DFT results

According to DFT-r2SCAN, intermetallic CaScZn17 (space group No. 160) has a Sc quadrupolar coupling magnitude of 0.668 MHz and a highest zero-field quadrupole resonance frequency of the Sc nuclei of 0.143 MHz.

According to MACE-MPA-0 (machine-learned potential), intermetallic V5Pd (space group No. 65) (remark: without LO-TO splitting) has a highest-frequency Γ mode without LO–TO splitting of 249 cm^-1.

According to DFT-r2SCAN, MoRhPdPt (space group P4mm) has a cell volume per atom of 14.8 Å³/atom.

According to DFT-r2SCAN, ZnMnSnO4 (zinc manganese tin oxide) (space group No. 91) has a fraction of the positive contribution to thermal expansion canceled by modes with negative Grüneisen parameters at 300 K (r2SCAN) of 5 %, a mean linear thermal expansion coefficient at 300 K within the full quasi-harmonic approximation (r2SCAN) of 7.3 ppm/°C and a r2SCAN-calculated strength of the thermoelastic relaxation at 300 K of 7.48 parts per thousand.

At the r2SCAN+rVV10 level, MoTe (space group C2/m) shows a cell volume per atom of 26.4 Å³/atom.

According to r2SCAN+U, ZnCo4O8 (zinc cobalt oxide) (space group No. 12) (temp. 600 K) has a κ_lat of 5.1 W/m·K, a lattice contribution to thermal conductivity in the isotopically pure limit of 5.1 W/m·K, a lattice thermal conductivity κL for 100 nm grains of 4.6 W/m·K, a thermal diffusivity of the lattice of 1.4 mm²/s, a CV/V of 3.69 MJ/(m³ K) and an anharmonic linewidth/frequency (heat-capacity-weighted, %) of 3.7.

According to DFT-HSE06, intermetallic CoSn4 (space group No. 125) (+0.5% isotropic strain within the (001) plane) (remark: doubtful) has a density of states N(E) averaged over approximately EF ± 0.2 eV of 0.250 states/eV per atom and an elastic strain energy of 0.767 meV/atom.

At the DFT-r2SCAN level, CaCuSi (space group P63/mmc) (remark: metallic, and in good metals electrons carry most of the heat) shows a Pugh's ratio B/G of 2.09, a longitudinal speed of sound of 5.57 km s⁻¹, a speed of sound (transverse waves) of 3.01 km s⁻¹, a mean acoustic wave velocity of 3.36 km s⁻¹, a Debye temperature of 368 K and a glass limit of κ_lat of 0.87 W/m·K.

According to DFT-r2SCAN, MnTe2 (manganese telluride) (space group No. 58) has a magnetic moment per atom of 0.00 Bohr magnetons per atom.

At the DFT-r2SCAN level, intermetallic Cu2Au2Sn (space group No. 127) shows a PDOS(EF) of copper 3d orbitals per eV per atom of Cu of 0.072, a PDOS(EF) of gold 5d orbitals per eV per atom of Au of 0.064, a PDOS(EF) of tin 5s orbitals per eV per atom of Sn of 0.077 and a PDOS(EF) of tin 5p orbitals per eV per atom of Sn of 0.40.

At the DFT-r2SCAN level, intermetallic Mg3Ag2Zn4 (space group No. 12) shows a 4d orbital population per Ag atom (occupied states) of 9.9, an occupied Ag 4d band center relative to the Fermi level of -5.72 eV, a 3d orbital population per Zn atom (occupied states) of 10 and an occupied Zn 3d band center relative to the Fermi level of -7.87 eV.

At the PET-OMat-S (machine-learned potential) level, Ga2AlAsSb2 (space group No. 44) (cell parameters taken from Ga2AlPSb2) shows a softest optical mode frequency at q = 0 (negative if unstable) of 52.50 cm^-1.

At the DFT-r2SCAN level, intermetallic MgGa5 (space group No. 189) shows a magnetic moment per atom of 0.00 Bohr magnetons per atom.

At the DFT-HSE06 level, a tin antisite on the silver site in AgSnO(AsO4) (space group No. 15) (remark: further charges may be stable) shows a (+/0) donor level above the valence band of 2.25 eV and a (+/0) donor level below the conduction band of 0.04 eV.

At the DFT-PBEsol level, Fr2KScBr2Cl4 (space group No. 139) shows a softest optical mode frequency at q = 0 (negative if unstable) of -33.16 cm^-1, a mean clamped-ion dielectric constant of 3.018, an isotropically averaged refractive index n(λ → ∞) of 1.737 and an extraordinary minus ordinary refractive index of 0.018.

According to r2SCAN+D3, Cd4As2Br3 (space group No. 205) has a cell volume per atom of 28.0 Å³/atom. In the lab, it shows a volume of 27.95 Å³/atom (150 K, diffraction).